VTa3 in Immm / r²SCAN / magnetic moment: 0.00 Bohr magnetons per atom
Cu2CeK3Cl9 in C2/m / r2SCAN+rVV10 / site-projected magnetic moment of Ce: 0.80 μ_B / site-projected magnetic moment of Cu: 0.27 μ_B
Pd4CaSr2Ge3 in P-4m2 / r²SCAN / atomic volume: 21.1 A^3/atom
Ba5Zn2Sn in I4/mcm / r²SCAN / density: 4.66 g/cm^3
LaYPd4 in Cmcm / r²SCAN / Re(ε) at 633 nm: 5.4 / imaginary part of the relative permittivity at 633 nm: 16
ordered HfCoIrGa0.5Al0.5 in P-4m2, (101) surface plane, top layer a half layer of Co, then GaAl and, on the other side, top layer a half layer of Co, then 2 Hf / r²SCAN / γ_avg: 2.32 J m⁻² / half the trace of the mean surface stress tensor (tensile positive): 1.8 N/m
α-caesium antimony chloride in P321 / r2SCANh / calculated minimum direct band gap: 3.18 eV; vs measured: Cs3Sb2Cl9 (orthorhombic beta phase, Pnma): optical gap = 2.98 eV (UV-vis diffuse reflectance)
ZnY2Te in Cmcm / r2SCAN+rVV10 / net magnetization: 0.047 T / degree of spin polarisation at the Fermi energy: 15 %
Pd6HfSc5 in Immm / r²SCAN / bare conduction-electron plasma energy Ep: 5.85 eV / lowest principal unscreened plasma frequency: 5.49 eV / energy of the lowest plasmon mode: 11.03 eV / localized surface plasmon resonance quality factor −ε1/ε2 at 633 nm: 0.87 / fraction of incident sunlight absorbed by an opaque specimen: 38 % / luminous transmittance of a 10 nm thick film: 59 %
Au4RuSc5 in P4/mmm / r²SCAN / elastic shear modulus: 43.0 GPa / Young modulus: 116 GPa / Poisson coefficient: 0.34 / density: 9.88 g/cm^3 / inverse volume compressibility: 123 GPa / universal elastic anisotropy (AU): 0.19
PdRaF6 in R-3m / r²SCAN / me* (∥ ab): 3.2 m₀ / effective electron mass in the c direction: 2.7 m₀
Fm-3m NbN (100) deposited on R-3m Bi2Te2S (0001) / r2SCAN+rVV10 / minimum distance across the interface d_min: 3.09 angstrom
corundum-type gallia, conduction electrons / PBEsol on HSE06 bands / phonon cutoff energy: 88 meV
Fm-3m VH2(111) on Pnma YScO3(100) / r2SCAN+rVV10 with HSE06 band edges (remark: this method failed a lab check: a barrier's change between two metals on one substrate) / Schottky barrier height for electrons: 2.53 eV / Schottky barrier height for holes: 3.78 eV
SrCaCuO3 in Imm2 / r2SCAN shifted to the HSE06 gap / calculated absorption threshold measured from the band-gap energy: 0.31 eV / photon energy at which the direct absorption coefficient reaches 10 μm⁻¹: 3.53 eV / α at 589 nm (direct transitions only): 0.00 per μm / ideal solar conversion efficiency of a 0.5 micron thick PV cell without phonon-assisted absorption: 1.0 %
Fr2ZrI6 in Fm-3m / r2SCAN+rVV10 / Zr–I nearest-neighbor distance: 2.87 angstrom / Fr–I nearest-neighbor distance: 4.13 angstrom
CuSiO3 (copper(II) metasilicate) in Pnma / r2SCAN+U / compression modulus: 160 GPa
Zn2MgS3 in Cmc2_1 / evGW0 / calculated band gap: 4.60 eV
C6H12Li2O12S2 in P-1, positive charge carriers (holes) / HSE06 with spin–orbit coupling (remark: The holes are so heavy that they may hop rather than move in bands, which the calculation assumes) / thermopower at 900 K for a doping level of 1e+18 cm⁻³: 760 μV K⁻¹ / thermopower at 900 K for a doping level of 1e+19 cm⁻³: 561 μV K⁻¹ / thermopower at 900 K for a doping level of 1e+20 cm⁻³: 362 μV K⁻¹ / thermopower at 900 K for a doping level of 1e+21 cm⁻³: 151 μV K⁻¹
cubic potassium cadmium trifluoride, positive charge carriers (holes) / r2SCAN with spin–orbit coupling / thermopower at 300 K for a doping level of 1e+18 cm⁻³: 697 μV K⁻¹ / thermopower at 300 K for a doping level of 1e+19 cm⁻³: 499 μV K⁻¹ / thermopower at 300 K for a doping level of 1e+20 cm⁻³: 301 μV K⁻¹ / thermopower at 300 K for a doping level of 1e+21 cm⁻³: 107 μV K⁻¹
IrO2 (iridium dioxide) in P4_2/mnm / revTPSS / spin magnetic moment of Ir: 0.00 μ_B
VSr3O5 in P4/ncc / HSE / calculated minimum direct band gap: 2.48 eV / density: 4.55 g/cm^3
Ag6ScLa5 in Immm / r²SCAN / atomic volume: 26.2 A^3/atom
BaSe2O5 in C2/c / r2SCAN+rVV10 shifted to the HSE06 gap / long-wavelength limit of the optical refractive index n∞: 1.93 / electronic dielectric constant: 3.72 / refractive index at 589 nm: 1.98 / Δn (long-wavelength limit): 0.144 / Δn at 589 nm: 0.178 / Abbe no.: 25